Computed values

Compound	Space group	Case	Theory	Remark	Sommerfeld coefficient γ [mJ/(mol K²)]	measured
intermetallic Mn2FeCoAl8	I4/mmm	-	PBEsol+DMFT	-	72.78	-
intermetallic Ti5Mo3	P4/mmm	-2.25% uniaxial strain along [001], other dimensions held	PBEsol+DMFT	-	35.496	-
cobalt ruthenium silicide (Co2RuSi2)	R3m	-	PBEsol+DMFT	-	20.530	-
delafossite PdCoO2	-	+2.4% shear strain between [11-20] and [1-100]	PBEsol+DMFT	-	1.420	unstrained PdCoO2 (R-3m): Sommerfeld coefficient 1.28 mJ/(mol K²)
titanium carbide (Ti2C)	P-3m1	-	PBEsol+DMFT	-	4.995	-
zirconium ruthenium nickel germanide (Zr2Ru3NiGe3)	Amm2	-	PBEsol+DMFT	-	14.022	-
niobium nickel antimonide (Nb2NiSb)	P21/m	-	PBEsol+DMFT	-	9.504	-
ordered TiSi0.5Ge0.5	Cmmm	-	PBEsol+DMFT	-	3.158	-
TiCo4Ga3	I4/mmm	at 9 GPa	PBEsol+DMFT	-	24.664	-
intermetallic IrPt3Ni3 (10-11)	R-3	11.0 Å film	PBEsol+DMFT	-	45.878	-
beta-Ti3Au	Pm-3n	-	PBEsol+DMFT	-	10.644	-
Ni4Ag5	I4/mmm	-	PBEsol+DMFT	-	58.140	-
ordered CoSn1.5Ge0.5	Pn-3m	-	PBEsol+DMFT	-	2.673	-
hafnium zirconium titanium nitride (Hf2Zr3TiN6)	P-62m	-	PBEsol+DMFT	-	8.23	-
calcium copper iron germanide (CaCuFeGe2)	I-4m2	-1.2% biaxial strain in the (001) plane	PBEsol+DMFT	not the ground state	29.095	-
intermetallic Co3PtNi3 (0001)	P63/m	4.1 Å film	PBEsol+DMFT	-	266.91	-
tantalum chromium germanide (TaCrGe)	P-62m	-	PBEsol+DMFT	-	3.936	-
cobalt silicide (Co2Si3)	P-3m1	(0001) slab, 4.6 Å film	PBEsol+DMFT	-	18.290	-
intermetallic RuAl	P42/mmc	-	PBEsol+DMFT	-	6.136	-
yttrium nickel sulfide (YNiS3)	Pnma	-3% biaxial strain in the (001) plane	PBEsol+DMFT	-	5.725	-
La4PdPt3Si4	P1	C2 order	PBEsol+DMFT	-	20.28	-
AlCo3	Pm-3m	-1.5% biaxial strain in the (001) plane	PBEsol+DMFT	-	39.644	-
palladium nickel telluride (PdNiTe4)	P2/m	-	PBEsol+DMFT	-	7.050	-
intermetallic Cu2RhAl3	Cmmm	-	PBEsol+DMFT	-	3.144	-
SrScRu2Ge2	P4mm	-	PBEsol+DMFT	-	8.586	-
tungsten iron silicide (WFe3Si2)	P4/mmm	-	PBEsol+DMFT	-	8.490	-
intermetallic RhPt2Al4 (0001)	R-3m	13.7 Å film	PBEsol+DMFT	-	2.086	-
cobalt nickel indium antimonide (CoNiInSb)	P21	-	PBEsol+DMFT	-	8.980	-
intermetallic NbPt	Pmma	-	PBEsol+DMFT	-	4.256	-
intermetallic Y2AlCo3	R-3m	-	PBEsol+DMFT	-	15.858	-
intermetallic Sc4CoAg3	P4/mmm	+2.4% uniaxial strain along [001]	PBEsol+DMFT	-	17.840	-
scandium titanium zinc nitride (Sc2TiZnN)	P4/mmm	-1.5% uniaxial strain along [001]	PBEsol+DMFT	-	6.495	-